SevenNet-l3i5 (machine-learned potential) gives Co3Ru (R-3m) a min. optical phonon freq. at Γ (imag. as negative) of 70.35 cm-1. r2SCANh predicts that Li7TaO6 (R3) has a net spin moment of 0.0 μB/atom. r2SCAN+SOC gives valence-band holes in Zn2CaSb2 (P-3m1) (remark: The undoped crystal's own electrons and holes change the coefficient by 10 μV/K or more up to 10¹⁹ per cm³ at 300 K, up to 10¹⁹ at 600 K and up to 10²⁰ at 900 K, and the second set's often at heavier doping and lower temperature too. Those values, of which some even have their sign reversed, hang on the overlap, and on giving electrons and holes the same relaxation time. r2SCAN can close a real gap. HSE06 gives these bands a gap of 0.27 eV) a thermopower at 900 K for a doping level of 1e+18 cm⁻³ of -81 μV/K, a thermopower at 900 K for a doping level of 1e+19 cm⁻³ of -58 μV/K and a thermopower at 900 K for a doping level of 1e+20 cm⁻³ of 93 μV/K. r2SCAN+rVV10 gives a film of Ta(111) [Im-3m] on BiTi8O7(010) [Cmmm] an ideal work of separation (W_sep) of 2.71 J m⁻², a shortest film–substrate distance of 2.15 Å and a work function of Ta minus that of BiTi8O7 of 0.63 eV. r2SCAN predicts that Na2CO3 (P63/mmc) has an energy above the convex hull of 27 meV/atom, a cohesive energy per atom of 4.90 eV/atom and a mass per unit volume of 2.44 g/cm³. When Na2CO3 (C2/m) is measured, the cohesive energy is 2809.5 kJ/mol, or 4.8531 eV per atom (enthalpy of atomisation at 298 K). When Na2CO3 (natrite, C2/m) is measured, the density is 2.54 g/cm³. r2SCAN gives kotoite (Mg3B2O6) a static dielectric constant κ of 7. As measured, Mg3B2O6 (Pnnm) has a static permittivity of 7.2 (powder, microwave dielectric measurement). r2SCAN+SOC predicts that conduction-band electrons in SnCdCu2TeSe3 (Cm) (remark: The undoped crystal's own electrons and holes change the coefficient by 10 μV/K or more up to 10¹⁸ per cm³ at 300 K, up to 10¹⁹ at 600 K and up to 10¹⁹ at 900 K, and the second set's often at heavier doping and lower temperature too. Those values hang on the gap, and on giving electrons and holes the same relaxation time. r2SCAN usually makes a gap too narrow. HSE06 gives these bands a gap of 0.53 eV) has a thermopower at 600 K for a doping level of 1e+18 cm⁻³ of -85 μV/K, a thermopower at 600 K for a doping level of 1e+19 cm⁻³ of -123 μV/K and a thermopower at 600 K for a doping level of 1e+20 cm⁻³ of -89 μV/K. r2SCAN+rVV10 gives ScKP2S6 (Fdd2) (remark: elastically unstable) a stiffness coefficient c11 of 13.5 GPa, a stiffness coefficient c12 of 11.8 GPa, a stiffness coefficient c13 of 17.2 GPa, a stiffness coefficient c22 of 22.6 GPa, a stiffness coefficient c23 of 14.4 GPa and a stiffness coefficient c33 of 58.8 GPa. r2SCAN+rVV10 gives HgFr2Se2 (Pbam) a Vzz(Fr) of 17.8 ×10²¹ V/m², a Fr quadrupolar asymmetry parameter ηQ of 0.19, a Vzz(Se) of 35.7 ×10²¹ V/m² and a Se quadrupolar asymmetry parameter ηQ of 0.02. r2SCAN+rVV10 predicts that La2SbO (P4/nmm) has a mass per unit volume of 6.71 g/cm³, an energy relative to the most stable decomposition products of 8 meV/atom, a cohesive energy per atom of 5.87 eV/atom and an electronic DOS g(EF) of 0.53 per eV per atom. HSE06 predicts that the V_P defect in InZnPS (R3m) (remark: further charges may be stable) has a (+/0) defect level above the top of the valence band of 0.98 eV, a (+/0) defect level below the bottom of the conduction band of 0.72 eV, a (0/-) defect level above the top of the valence band of 1.35 eV and a (0/-) defect level below the bottom of the conduction band of 0.35 eV. r2SCAN+rVV10 gives C9H11N3O2 (P-1) an energy above the convex hull of 165 meV/atom, a cohesive energy per atom of 4.85 eV/atom and a mass per unit volume of 1.47 g/cm³. r2SCAN gives the SnCoZr(10-10) surface (P-62m) (terminated by half a plane of SnCoZr over Sn) a Co magnetic moment (topmost sites, within atomic spheres) of 0.17 μB. r2SCAN predicts that Au2HfMg (Fm-3m) has a ⟨V_Bader⟩(Mg) of 5.7 Å³, a ⟨V_Bader⟩(Hf) of 13.8 Å³ and a ⟨V_Bader⟩(Au) of 27.0 Å³. r2SCAN+rVV10 predicts that Cu2Cr2SbS6 (C2/m) (remark: doubtful: the gap is so narrow that the bands may be inverted) has a me* of 2.25 mₑ. r2SCAN+rVV10 gives amorphous 62.5Si3N4·37.5AlN (remark: a learned potential made the glass) an average Al Born effective charge Z* of 2.78 e, an average N Born effective charge Z* of -2.50 e and an average Si Born effective charge Z* of 3.27 e. r2SCAN gives AuPdBa5 (C2/c) a total spin magnetization with SOC of 0.63 μB per formula unit. r2SCAN with HSE06 band edges gives the Sn_In defect in Mo2InBi3O12 (C2/c) (remark: further charges may be stable) a no-phonon line energy for hole trapping by the defect in charge state 0 of 3.18 eV, an E_rel (h⁺ capture at q = 0) of 0.88 eV, a mean energy of the phonons coupled to hole capture by a centre of charge 0 of 72 meV, a HR factor S, lower limit (h⁺ capture, charge state 0) of 12.2, a classical barrier height Eb for nonradiative h⁺ capture at q = 0 of 1.50 eV and an Eem (radiative h⁺ capture, initial charge 0) of 2.30 eV. r2SCAN gives AuNi2Ti (Pmmn) a 3d-projected local density of states at the Fermi level per eV per titanium atom of 0.80, a 3d-projected local density of states at the Fermi level per eV per nickel atom of 0.43 and a 5d-projected local density of states at the Fermi level per eV per gold atom of 0.13. MACE-MPA-0 (machine-learned potential) gives Ni2CuAl3 (Cmmm) a min. optical phonon freq. at Γ (imag. as negative) of 58.84 cm-1. r2SCAN predicts that Cs3As5O9 (P31m) has a Pugh's ductility index (B/G) of 1.88, a longitudinal sound velocity of 2.68 km/s, a transverse elastic wave velocity vt of 1.49 km/s, an average elastic wave velocity vm of 1.66 km/s, a Debye temperature of 175 K and a minimum lattice thermal conductivity of 0.39 W m-1 K-1. r2SCAN gives cotunnite HfO2 (Pnma) a static dielectric constant κ of 26. Experiment gives HfO2 (phase not stated) a static permittivity of 25 (gate dielectric). r2SCAN shifted to the HSE06 gap predicts that GaAuTi (F-43m) has a 589 nm absorption coefficient due to k-conserving transitions of 92 per μm and a η_max of an ideal 0.5 μm thick solar cell (direct transitions only) of 20.7 %. r2SCAN gives Pt3Pd4Ni2 (C2/m) a Vzz(Ni) of 2.67 ×10²¹ V/m², a Ni quadrupolar asymmetry parameter ηQ of 0.17, a magnitude of the Ni quadrupole coupling constant of 10.5 MHz and a highest-frequency Ni NQR line of 5.26 MHz.